Simulation summary

ZrTaVO7 [P21/m] / r2SCAN+rVV10 / volume 14 Å³ per atom
ZrV2S5 [C2/m, No. 12] / r2SCAN+rVV10 / volume 18 Å³ per atom
Ba5B4O10F2 [C2/c, No. 15] / DFT-r2SCAN / volume 15 Å³ per atom; vs experiment: volume 15.02 Å³/atom (diffraction)
Pb2CdSnSe2S2 [Pm, No. 6], -0.8% biaxial strain in the (100) plane / DFT-r2SCAN / volume 26 Å³ per atom
Ba2Sc2O5 [Pbam, No. 55] / r2SCAN+rVV10 / volume 15 Å³ per atom
Sc7Sn [Fm-3m] / DFT-r2SCAN / volume 24 Å³ per atom
NdBr2Cl [Pm, No. 6] / r2SCAN+rVV10 / volume 28 Å³ per atom
Hf4Pt7Ge6 [Im-3m, No. 229], at 2.5 GPa / PET-OMat-S (machine-learned potential) / volume 17 Å³ per atom
In3Se2S [P3m1, No. 156], at 3 GPa / r2SCAN+D3(BJ) / volume 26 Å³ per atom
SrMgGe [Pnma, No. 62] / DFT-r2SCAN / volume 26 Å³ per atom
LiSrEuTeO6 [Pc] / DFT-r2SCAN / volume 12 Å³ per atom
LiYPaS4 [Imma, No. 74] / r2SCAN+rVV10 / volume 25 Å³ per atom
Cs3Rh2O6 [R-3] / DFT-r2SCAN / volume 20 Å³ per atom
HfZr3STe7 [P3m1, No. 156] / SCAN+rVV10 / volume 30 Å³ per atom
SrIn2SnO6 [R3, No. 146] / DFT-r2SCAN / volume 14 Å³ per atom
Ba3In2WO9 [P-3m1, No. 164] / DFT-PBEsol / volume 14 Å³ per atom
La3Y4S8 [C2/m, No. 12] / DFT-r2SCAN / volume 25 Å³ per atom
Hf5C [R-3m] / DFT (LDA) / volume 18 Å³ per atom
Li2Ga2TiGeO8 [P222_1, No. 17] / DFT-r2SCAN / volume 10 Å³ per atom
IrPt3Rh4 [R-3m] / HSE03 / volume 14 Å³ per atom
Co2PdFe4 [I4mm, No. 107] / EAM (force field) / volume 12 Å³ per atom
YHfPd6 [P4/mmm] / DFT-r2SCAN / volume 16 Å³ per atom
BaCaCuF6 [Imma, No. 74] / r2SCAN+U / volume 15 Å³ per atom
Ca4Mg4Si3Ge [I4mm, No. 107], +1% biaxial strain in the (001) plane / DFT-r2SCAN / volume 24 Å³ per atom
HfTi2TaN4 [C2/m, No. 12] / DFT-r2SCAN / volume 10 Å³ per atom
NaCrV2O7 [C2] / r2SCAN+U / volume 12 Å³ per atom
MgFePdPt [Pmmm, No. 47] / DFT-r2SCAN / volume 15 Å³ per atom
KSbSe2 [C2/c, No. 15] / r2SCAN+rVV10 / volume 32 Å³ per atom; vs experiment: KSbSe2 (P-1): volume 30.48 Å³/atom (diffraction)
Y2Cl2IBr3 [P1] / HSE06+D3 / volume 37 Å³ per atom
RbNiO2 [Cmce, No. 64] / DFT-r2SCAN / volume 17 Å³ per atom
ScVO4 [P2_1, No. 4] / DFT-r2SCAN / volume 10 Å³ per atom; vs experiment: ScVO4 (I41/amd): volume 11.79 Å³/atom (296 K, diffraction)
LiLaAg2 [R-3m, No. 166] / PET-OMAD-S (machine-learned potential) / volume 23 Å³ per atom